Experiment gives unstrained LaScO3 (Pnma) a band gap of 6.0 eV (onset of optical conductivity).
Task: estimate the r2SCAN meta-GGA result for orthorhombic LaScO3 (Pnma, no. 62) (+2.4% uniaxial strain along [010]).
Answer: calculated E_gap 4.49 eV

Task: estimate the r2SCAN meta-GGA result for VMoB3 (Amm2, no. 38) (1 + 1 superlattice).
Answer: heat of formation -0.63 eV atom⁻¹

Q: What does r2SCAN+rVV10 give for a Be(0001) [P63/mmc]/Mg4Nb2O9(0001) [P-3c1] junction (remark: this method failed a lab check: work of separation)?
A: The work of separation is 0.496 J m⁻².

Task: estimate the HSE06 hybrid DFT result for Ni substituting for La in a-La2O3 (remark: this method failed its lab check; a learned potential made the glass).
Answer: standard deviation of the (+1/0) trap level above E_V among sites 0.36 eV, standard deviation of the (0/-1) trap level above E_V among sites 0.20 eV, standard deviation of the (-1/-2) trap level above E_V among sites 0.38 eV and standard deviation of the (+1/-1) trap level above E_V among sites 0.15 eV